crystal, space group, system, theory, remark, result, experimental value
IrAsP, P21/c, electrons, r2SCAN + spin-orbit coupling, "The undoped crystal's own electrons and holes change the coefficient by 10 μV/K or more up to 10¹⁸ per cm³ at 900 K, and the second set's often at heavier doping and lower temperature too. Those values hang on the gap, and on giving electrons and holes the same relaxation time. r2SCAN usually makes a gap too narrow. HSE06 gives these bands a gap of 1.30 eV", largest ratio of power factor to scattering time at room temperature with a thermopower of at least 100 μV/K in magnitude 4.2 ×10¹⁰ W/(m K² s), -
"CdSnP2(110) (I-42d) with an InGaP2(112) (P-4m2) [zincblende (110)] overlayer, fit 3", -, -, r2SCAN+rVV10, not checked against measurements, VBM of InGaP2 relative to CdSnP2 -0.07 eV; CBM of InGaP2 relative to CdSnP2 0.48 eV, -
PtAuZn2, Pmm2, -, r²SCAN, -, reflectance at 450 nm 57 %; reflectance at 550 nm 61 %; reflectance at 633 nm 68 %; reflectance at 650 nm 70 %, -
Rb2MgFeH6 (11-20), P-3m1, film 6.0 angstroms in thickness, r²SCAN, -, VBM depth below vacuum 2.3 eV, -
LiPuSn2Se4, P2/m, -, r2SCAN+rVV10, -, energy above the ground-state hull 81 meV atom⁻¹; cohesive energy 3.91 eV per atom; D_calc 6.47 g/cm³; E_form (SOC) -1.009 eV per atom, -
BaMgF4, Cmcm, -, "a hybrid's calculation of manganese's light (HSE06 ΔSCF on r2SCAN+U's structure, scaled to measurement)", -, emission energy Eem of Mn²⁺ 1.841 eV, -
Sc2S3, Fddd, -, "G0W0@r2SCAN, with spin-orbit coupling where it matters, at 300 K", -, G0W0 hole density-of-states effective mass 1.23 m_0, -
TiNb2Zn6, P6/mmm, -, r²SCAN, -, density of electronic states at εF 0.42 per eV per atom, -
RbNa2NbO4, I-42m, -, r²SCAN, -, average self-force constant of Rb 48 N/m; average self-force constant of Na 57 N/m; average self-force constant of Nb 754 N/m; average self-force constant of O 203 N/m, -
xenotime HoPO4, -, holes, r2SCAN + spin-orbit coupling, -, absolute Seebeck coefficient S(T = 900 K) at doping level N = 1e+18 cm⁻³ 868 μV/K; absolute Seebeck coefficient S(T = 900 K) at doping level N = 1e+19 cm⁻³ 670 μV/K; absolute Seebeck coefficient S(T = 900 K) at doping level N = 1e+20 cm⁻³ 472 μV/K; absolute Seebeck coefficient S(T = 900 K) at doping level N = 1e+21 cm⁻³ 280 μV/K, -
PtPdSi, F-43m, -, r²SCAN, -, bulk elastic modulus 202 GPa, -
Fe4(OH)12·H2O, P1, -, r2SCAN+U, -, enthalpy of formation -1.3 eV per atom, -
Sr6Pd5O15, C2, interstitial H, HSE, -, (+/0) CTL above the VBM 1.52 eV; (+/0) CTL below the CBM 1.02 eV; (0/-) CTL above the VBM 2.02 eV; (0/-) CTL below the CBM 0.53 eV, -
Sr2AuIn3, Cm, -, mBEEF, -, density of states within about 0.4 eV of the Fermi energy 0.442 states/eV per atom, -
WPd2Pt3, P2/m, -, r²SCAN, -, "absorption cross section per particle volume (C_abs/V) for a small sphere immersed in water, 400 to 700 nm 10 μm²/μm³; absorption cross section per particle volume (C_abs/V) for a small sphere immersed in water, 700 to 1350 nm 2.8 μm²/μm³", -
Ga5As3S3, Pmm2, "S on Ga's site, site 2h at 0.5 0.17 0.5", DD-RSH-CAM, further charges may be stable, (+/0) CTL above the VBM 0.74 eV; (+/0) CTL below the CBM 1.24 eV; (0/-) CTL above the VBM 0.82 eV; (0/-) CTL below the CBM 1.16 eV; (-/3-) CTL above the VBM 1.85 eV; (-/3-) CTL below the CBM 0.13 eV, -
Ir2Zn3Ga, C2/c, -, r²SCAN, -, mean atomic volume 16 Å³/atom, -
DyPtP, P-6m2, "(0001) surface, ending in half a plane of Dy over PtP", r²SCAN, -, electron work function 2.3 eV, -
Rb2ZrCl6, P-3m1, -, GGA-PBEsol, -, static relative permittivity 10, -
UV3O10, P-1, -, HSE, -, calculated min. direct gap 2.29 eV; calculated Eg (with SOC) 2.29 eV, -
CaHfO, Cmcm, -, r²SCAN, -, D_calc 7.67 g/cm³; signed distance to the hull of all other phases (positive above) 47 meV atom⁻¹; cohesive energy 5.86 eV per atom; total DOS at the Fermi energy 0.28 per eV per atom, -
FrCeAuS3, Cmcm, -, HSE, -, calculated band gap 1.7 eV, -
Ca2Ni3ZnSi4, P-4m2, -, r²SCAN, -, Ni 3d electron count per atom (filled states) 8.9; occupied Ni 3d band centre relative to EF -2.24 eV; Zn 3d electron count per atom (filled states) 9.9; occupied Zn 3d band centre relative to EF -7.68 eV; Si 3p electron count per atom (filled states) 3.4; occupied Si 3p band centre relative to EF -3.24 eV, -
monoclinic WO3, P21/c, -, r2SCANh, -, enthalpy of formation -2.3 eV per atom, "formation enthalpy -840 kJ/mol (yellow, 298 K)"